Calculated properties

Compound & Symmetry & Case & measured & Functional & Remark & Result \\
\hline
trigonal AgC₂O₆Rh & P3̄1c, trigonal & - & - & r2SCAN+D4 & - & magnetic moment per atom 0.00 μ_B/atom \\
Li2IrO4 & P2/c & - & - & DFT-r2SCAN & - & maximum magnetic moment on an individual atom 0.98 Bohr magnetons; spontaneous magnetization 0.44 T \\
tetragonal BeLiP & P4/nmm, tetragonal & - & - & PET-OMat-S (machine-learned potential) & - & ΔH_f -0.60 eV atom⁻¹ \\
monoclinic tin(II) tungstate & C2/c, monoclinic & - & SnWO4 (β (cubic), P213): band gap = 2.7 eV (direct, approximate) & DFT-HSE06 & - & calculated smallest direct gap 3.49 eV \\
orthorhombic AsAuK₂ & Cmcm, orthorhombic & - & - & r2SCAN+rVV10 & - & ΔH_f -0.60 eV atom⁻¹ \\
Na2GeTeO6 & R3 & - & - & a calculation of effective masses (r2SCAN on HSE06's structure, without spin-orbit coupling) & - & minimum eigenvalue of the hole effective-mass tensor 13.66 m_0; hole effective mass in the heaviest direction 34.36 m_0; separation ΔE between the top valence band and the next lower band at the hole band edge 0.16 eV; minimum CB to CB+1 separation ΔE_min around the CBM 3.21 eV; smallest separation ΔE_min to the next band for near-edge hole states 0.01 eV; absolute CBM offset between spin channels 0.00 eV \\
cubic sodium tetraselenoantimonate & - & (001)-plane biaxial strain: +1% & - & rSCAN & - & calculated minimum direct band gap 1.393 eV \\
hexagonal C₂HfTa & P6̄m2, hexagonal & - & - & DFT-PBEsol & - & mean atomic volume 13.6 Å^3/atom \\
Cu2O & Pn-3m & -0.5% biaxial strain in the (001) plane & - & DFT-PBEsol & - & lowest zone-center optical phonon frequency (negative if imaginary) 64.33 cm⁻¹ \\
layered lithium cobalt dioxide & R3̄m, rhombohedral & at 6 GPa & LiCoO2 (rhombohedral layered, R-3m) at ambient pressure: highest zone-centre phonon = 595 cm⁻¹ (Raman spectroscopy) & DFT-PBEsol & without LO-TO splitting & maximum zone-center phonon frequency (no LO-TO splitting) 605 cm⁻¹ \\
orthorhombic CsCuS₂ & Cmcm, orthorhombic & - & - & r2SCAN+rVV10 & - & mean atomic volume 31.1 Å^3/atom \\
tetragonal Ag₂BaGeSn & I4mm, tetragonal & - & - & DFT-PBEsol & - & ΔH_f -0.40 eV atom⁻¹ \\